Computed values

According to r2SCAN meta-GGA, the (112) surface of Ca2AuSi2 (space group Immm) has a workfunction of 3.45 eV.
According to HSE06 hybrid DFT, monoclinic Ni2K3O4 (space group P2_1/m, no. 11) has a largest absolute integrated magnetization in any Ni atomic sphere of 0.80 μ_B and a largest absolute integrated magnetization in any O atomic sphere of 0.10 μ_B.
According to r²SCAN+rVV10, vacancy-ordered double perovskite rubidium hexachloropalladate(IV) (space group Fm-3m, no. 225) has a 4p orbital population per Rb atom (occupied states) of 6.0, an occupied Rb 4p band center relative to the valence band maximum of -8.32 eV, a 4d orbital population per Pd atom (occupied states) of 8.2, an occupied Pd 4d band center relative to the valence band maximum of -3.40 eV, a 3p orbital population per Cl atom (occupied states) of 5.4 and an occupied Cl 3p band center relative to the valence band maximum of -1.43 eV.
According to r2SCAN meta-GGA, orthorhombic V3C2 (space group Cmcm, no. 63) has a ρ of 6.06 g/cm³, an energy relative to competing phases of 27 meV/atom, a cohesive energy of 6.44 eV atom⁻¹ and a D(EF) of 0.45 per eV per atom.
According to r2SCAN meta-GGA, a random alloy of NbxTb1−xB2 (x = 0.5) (space group P6/mmm, no. 191) has an average volume per atom of 10.5 Å³/atom.
In experiments on unstrained In3Ru (P42/mnm), the thermal conductivity is 2 W/(m K) (polycrystal, 290 K, steady state). According to r2SCAN meta-GGA, tetragonal In3Ru (space group P4_2/mnm, no. 136) ((110) biaxial strain, ε = +1.2%) has a lowest optical phonon frequency at Γ (imaginary shown as negative) of 46.87 1/cm, an isotropic average of the lattice thermal conductivity tensor at 300 K of 3.589 W/(m K), a κL perpendicular to c at 300 K of 3.774 W/(m K), a κL along the c axis at 300 K of 3.218 W/(m K) and an orientation-averaged phonon thermal conductivity at 300 K for isotopically pure material of 3.601 W/(m K).
According to r²SCAN+rVV10, tetragonal Sn2Cs3I5Cl2 (space group I4/mmm, no. 139) has an average volume per atom of 46.6 Å³/atom.
When Ni3(AsO4)2 (P21/c) is measured, the density is 5.37 g/cm³ (xanthiosite, measured specific gravity). According to r²SCAN+U, xanthiosite (nickel orthoarsenate) (space group P2_1/c, no. 14) has an elastic shear modulus of 69.5 GPa, a Young's modulus (Y) of 178 GPa, a lateral contraction ratio ν of 0.28, a ρ of 5.35 g/cm³, an inverse volume compressibility of 134 GPa and a universal anisotropy factor AU of 0.04.
At the HSE06+BSE level, Mg2HfO4 (space group C2/m) shows an EB of the lowest-lying direct exciton of 0.589 eV, an optical gap (lowest bright exciton) of 4.926 eV and a 589 nm refractive index with excitonic contributions included of 1.896.
At the r²SCAN+rVV10 level, ZnSb2F8 (space group C2/m) shows an EFG tensor eigenvalue Vzz for Zn of 2.23 ×10²¹ V/m², an EFG asymmetry (Zn) of 0.37, a Zn quadrupolar coupling magnitude of 6.57 MHz, a highest pure quadrupole resonance frequency of zinc of 1.92 MHz, an EFG tensor eigenvalue Vzz for Sb of -29.8 ×10²¹ V/m² and an EFG asymmetry (Sb) of 0.16.
According to r2SCAN meta-GGA, monoclinic Rb3NpP2O8 (space group C2/m, no. 12) has an electron effective mass at 12° from the normal to the bc plane of 13 m₀, an electron effective mass along b of 15 m₀ and a me* (12° from [001]) of 26 m₀.
At the r2SCAN meta-GGA level, the (110) surface of PrNi5P2 (space group Immm) (no spin) shows a workfunction of 3.30 eV.
According to r2SCAN meta-GGA, tetragonal AlGa8Y2 (space group P4/mmm, no. 123) has a shortest Ga–Al bond length of 2.60 angstrom, a shortest Ga–Ga bond length of 2.77 angstrom and a shortest Y–Ga bond length of 2.98 angstrom.
At the r²SCAN + spin-orbit coupling level, electrons in wurtz-stannite CdCu2SiSe4 (remark: The undoped crystal's own electrons and holes change the coefficient by 10 μV/K or more up to 10¹⁸ per cm³ at 900 K, and the second set's often at heavier doping and lower temperature too. Those values hang on the gap, and on giving electrons and holes the same relaxation time. r2SCAN usually makes a gap too narrow. HSE06 gives these bands a gap of 1.53 eV) shows a Seebeck coefficient S at T = 900 K and doping concentration 1e+18 cm⁻³ of -365 uV/K, a Seebeck coefficient S at T = 900 K and doping concentration 1e+19 cm⁻³ of -196 uV/K and a Seebeck coefficient S at T = 900 K and doping concentration 1e+20 cm⁻³ of -77 uV/K.
At the r2SCAN meta-GGA level, hexagonal Al3CoGd3Ge2 (space group P-62m, no. 189) shows an EFG tensor eigenvalue Vzz for Ge of -10.3 ×10²¹ V/m², an EFG asymmetry (Ge) of 0.00, a Ge quadrupolar coupling magnitude of 48.7 MHz and a highest pure quadrupole resonance frequency of germanium of 8.12 MHz.
At the GGA-PBEsol level, cubic TaBaO3 (space group Pm-3m, no. 221) shows a net spin moment of 0.00 μB/atom.
According to r²SCAN with HSE06 band edges, P at the S position in hexagonal MgNa6S4 (space group P6_3mc, no. 186) (Wyckoff 2b, x = 1/3, y = 2/3, z = 0.06, at the chemical potential limit most favourable to the defect) has a defect formation enthalpy with the Fermi energy at midgap of 1.37 eV.
According to r²SCAN with HSE06 band edges, O vacancy in AlGeO3 (space group P-31m) (in the growth that favours it most) has a formation energy E_f of the defect with charge +2 for a Fermi level at the top of the valence band of -1.12 eV, a formation energy E_f of the defect with charge +1 for a Fermi level at the top of the valence band of 0.23 eV and a formation energy E_f of the defect with charge 0 for a Fermi level at the top of the valence band of 1.96 eV.
At the PBEsol+D3 level, orthorhombic tetrachloromethane (CCl4) (space group Fdd2, no. 43) shows an average volume per atom of 25.1 Å³/atom.
According to r²SCAN+rVV10, monoclinic TaOI2 (space group C2/m, no. 12) has an electron affinity (EA) of a single layer of 4.05 eV, a layer height h from lowest to highest nucleus of 4.63 angstrom, an interlayer spacing in the crystal of 7.45 angstrom and a nearest atom-pair distance across the interlayer gap of 4.01 angstrom.
At the r2SCAN meta-GGA level, the (101) surface of SrCaAuSb (space group P4/nmm) shows a surface energy of 0.52 J/m².
At the HSE06 hybrid DFT level, monoclinic CuPO4 (space group Cc, no. 9) shows a calculated minimum direct band gap of 2.49 eV and a calculated SOC-corrected band gap of 2.14 eV.
At the r²SCAN+rVV10 level, orthorhombic Ba2PaS5H (space group Cmc2_1, no. 36) shows a mean Bader charge on barium atoms of 1.49 e, a mean Bader charge on protactinium atoms of 2.32 e, a mean Bader charge on hydrogen atoms of 0.01 e and a mean Bader charge on sulfur atoms of -1.06 e.
At the DFT-LDA level, a neutral Cu-on-Sc antisite in ScNi4Cu (space group F-43m) (24-atom cell, from the pure elements) (remark: doubtful: it includes the strain energy of another functional's geometry) shows a formation enthalpy of 3.66 eV.
At the r²SCAN+rVV10 level, tetragonal La5Sb4S (space group I4/m, no. 87) shows a bulk modulus K of 61 GPa.
According to GGA-PBEsol, tetragonal ordered Mg0.5Zn0.5O (space group P-4m2, no. 115) (at p = 3 GPa) (remark: without LO-TO splitting) has a maximum zone-center phonon frequency (no LO-TO splitting) of 559 1/cm.
At the r2SCAN meta-GGA level, interstitial F in tetragonal In3BiTe2 (space group I4/mmm, no. 139) shows an Eb of one added F atom of 2.51 eV, a volume change on inserting one F atom of 20.3 Å³ and a change in total magnetic moment of the cell on adding one F atom of 0.00 μ_B.
According to SevenNet-l3i5 (machine-learned potential), monoclinic Rh3NiMg8 (space group C2/m, no. 12) has an average volume per atom of 17.0 Å³/atom.
According to r2SCAN meta-GGA, orthorhombic Be4LiN3 (space group Cmcm, no. 63) has a bulk modulus K of 155 GPa.
According to r²SCAN shifted to the HSE06 gap + spin-orbit coupling, orthorhombic Bi2OSF2 (space group Pmc2_1, no. 26) has an index of refraction along a at a wavelength of 589 nm of 2.82, a refractive index at 589 nm for light polarized along b of 2.58 and a refractive index at 589 nm for light polarized along c of 2.70.
At the r2SCAN meta-GGA level, PbFCl-type NdSeF shows a shortest Nd–F bond length of 2.55 angstrom and a shortest Nd–Se bond length of 3.02 angstrom.
According to r2SCAN meta-GGA, tetragonal Rh4HfSc5 (space group P4/mmm, no. 123) has a shortest Sc–Rh bond length of 2.78 angstrom and a shortest Sc–Hf bond length of 3.18 angstrom.